First-principles data

Zn3Si4O10(OH)2 (P-1) / r2SCAN+rVV10 / theoretical band gap 4.38 eV
InAl3Sb4 (P-43m) / DD-r2SCANH with spin-orbit coupling / theoretical band gap 1.36 eV
CoPt3 (Pm-3m), -1.5% biaxial strain in the (001) plane / HSE06 hybrid DFT / theoretical band gap 0.00 eV
BaCaAuAs (F-43m), on the lattice of BaCaAuSb / DFT (PBEsol) / theoretical band gap 0.45 eV
CsNaZn2P2 (P-3m1) / HSE06 hybrid DFT / theoretical band gap 1.33 eV
Tl6SeI4 (thallium selenoiodide) (P4/mnc) / RPBE (remark: it relaxed far from the starting structure) / theoretical band gap 2.17 eV; vs measured: band gap = 1.86 eV (single crystal, indirect)
CsPuIrO6 (C2/m) / r2SCAN meta-GGA / theoretical band gap 0.00 eV
RaCrN2 (Cmce) / HSE06 hybrid DFT / theoretical band gap 0.57 eV
cubic perovskite potassium niobium oxide / PBE0 / theoretical band gap 3.60 eV
chalcopyrite MgSiAs2 (I-42d), +5.4% shear strain between [001] and [100] / LDA (VWN) / theoretical band gap 1.00 eV; vs measured: unstrained MgSiAs2 (I-42d): optical gap = 1.83 eV (at an unstated temperature)
C30H22Cl2CuN2O12 (P-1) / HSE06 hybrid DFT / theoretical band gap 3.53 eV
RbClF (I4/mmm) / DD-r2SCANH+SOC / theoretical band gap 6.90 eV